{"compound": "ErPd2Si", "space_group": "No. 62", "method": "PBE", "ΔEf [eV per atom]": -0.99}
{"compound": "zinc metastannate (ZnSnO3)", "space_group": "No. 12", "method": "LDA", "ΔEf [eV per atom]": -1.88}
{"compound": "Hf3Ir2Pt13Sn2", "space_group": "No. 99", "method": "PBE", "ΔEf [eV per atom]": -0.75}
{"compound": "CoSn-type RhPb", "measured": "formation enthalpy -33 kJ/mol (high-temperature direct synthesis calorimetry)", "method": "r2SCAN", "ΔEf [eV per atom]": -0.15}
{"compound": "LaScGeH", "space_group": "I4/mmm", "method": "r2SCAN", "ΔEf [eV per atom]": -0.85}
{"compound": "B-Ta2O5", "space_group": "C2/c", "measured": "Ta2O5 (β, orthorhombic): formation enthalpy -2047.3 kJ/mol", "method": "r2SCAN+U", "ΔEf [eV per atom]": -3.20}
{"compound": "beryllium fluoride (BeF2)", "space_group": "No. 15", "measured": "BeF2 (phase not stated): formation enthalpy -245.3 kcal/mol (298 K)", "method": "r2SCAN", "ΔEf [eV per atom]": -3.50}
{"compound": "Ca2InN", "space_group": "No. 63", "method": "PBE", "ΔEf [eV per atom]": -0.69}
{"compound": "NdRh6TlB2", "space_group": "No. 225", "method": "r2SCAN", "ΔEf [eV per atom]": -0.45}
{"compound": "pyroxene-type iron metagermanate", "method": "r2SCAN+U", "ΔEf [eV per atom]": -1.77}
{"compound": "KSb4F13", "space_group": "No. 87", "method": "r2SCAN+D3", "ΔEf [eV per atom]": -2.54}
{"compound": "CaRuAsF", "space_group": "No. 129", "method": "r2SCAN", "ΔEf [eV per atom]": -2.07}
{"compound": "InAlSi2Se6", "space_group": "No. 1", "method": "r2SCAN+rVV10", "ΔEf [eV per atom]": -0.62}
{"compound": "Ga2Al2NP3", "space_group": "Cm", "method": "MACE-MPA-0 (machine-learned potential)", "ΔEf [eV per atom]": -0.53}
{"compound": "MgAl2Se4", "space_group": "No. 164", "method": "r2SCAN+rVV10", "ΔEf [eV per atom]": -1.13}
{"compound": "Na4HgAs2", "space_group": "No. 166", "method": "r2SCAN", "ΔEf [eV per atom]": -0.52}